Simulation summary

* AuHfN (No. 166): r²SCAN Hf quadrupolar asymmetry parameter ηQ 0.00, EFG tensor eigenvalue Vzz for N 0.33 ×10²¹ V/m², N quadrupolar asymmetry parameter ηQ 0.00
* Tl3MoCl7 (Cm): r2SCAN+U+rVV10 E above hull 81 meV atom⁻¹, density ρ 4.79 g/cc, E_form (SOC) -1.061 eV atom⁻¹
* WN (10-10) [P-6m2]/PdSe2 (001) [Pbca] interface: r2SCAN+rVV10 with HSE06 band edges (remark: this method failed a lab check: a barrier's change between two metals on one substrate) p-type barrier height 0.42 eV
* IrF3 (iridium(III) fluoride) (No. 167): r²SCAN E above hull 0.0 meV atom⁻¹, crystal binding energy relative to isolated atoms 3.97 eV atom⁻¹, density ρ 8.56 g/cc, E_form (SOC) -1.560 eV atom⁻¹; vs experiment: formation enthalpy -1013 kJ/mol for Ir2F6, or -1.312 eV/atom (0 K)
* SrGa2 (strontium digallide) (No. 191), uniaxial [1-100] strain of +3%: MACE-MPA-0 (machine-learned potential) (remark: without LO-TO splitting) maximum zone-center phonon frequency (no LO-TO splitting) 179 cm-1
* MgGa2Te4 (No. 40): HSE calculated smallest direct gap 0.980 eV
* Hf2P (No. 58): r²SCAN calculated E_gap with SO coupling 0.00 eV
* BaTb2S4 (Pnma), at 300 K: r2SCAN+rVV10 50% quantile of the κL-weighted phonon frequency distribution for a 100 nm grain size 58 cm-1, 90% quantile of the κL-weighted phonon frequency distribution for a 100 nm grain size 111 cm-1
* Sr2Pt3AgAl4 (No. 115): r²SCAN elastic constant C11 132 GPa, elastic constant C12 64.9 GPa, elastic constant C13 89.0 GPa, elastic constant C33 123 GPa, elastic constant C44 34.6 GPa, elastic constant C66 16.7 GPa
* Ag3NbTe2S2 (No. 35): r2SCAN+rVV10 E above hull 137 meV atom⁻¹, crystal binding energy relative to isolated atoms 3.82 eV atom⁻¹, density ρ 5.26 g/cc, E_form (SOC) -0.388 eV atom⁻¹
* Ag2Cr2RhS6 (No. 12): r²SCAN modulus of rigidity (G) 15.4 GPa, E 42.4 GPa, Poisson ratio 0.38, density ρ 4.61 g/cc, bulk modulus 51.6 GPa, universal anisotropy 15
* ordered Ga0.2Al0.8P (No. 82): PET-MAD-S 1.6 (machine-learned potential) lowest zone-center optical phonon frequency (negative if imaginary) 138.5 cm-1
* EuZn2Ge2 (No. 139): r²SCAN ⟨q_Bader⟩(Eu) 1.32 e, ⟨q_Bader⟩(Zn) 0.13 e, ⟨q_Bader⟩(Ge) -0.80 e
* (1 0 1)-oriented YAuAl3 surface (No. 107), Y-terminated, with Al beneath: r²SCAN work function φ 2.83 eV
* CaAgGe (No. 44): r²SCAN unscreened Drude plasma energy 3.11 eV, smallest principal value of unscreened ħω_p 2.91 eV, lowest plasmon energy 12.09 eV, interband transition threshold 0.34 eV, percentage of solar radiation absorbed by an opaque slab 53 %, daylight transmittance of a 10 nm film 17 %
* Sc2Mo2C3 (No. 12): r²SCAN ωp 2.64 eV, root-mean-square Fermi velocity 3.77 ×10⁵ m/s, λ × ρ0 29.2 ×10⁻¹⁶ Ω m², smallest principal plasma frequency 2.08 eV, max. plasma freq. 3.26 eV, ρλ product along the best axis 18.9 ×10⁻¹⁶ Ω m²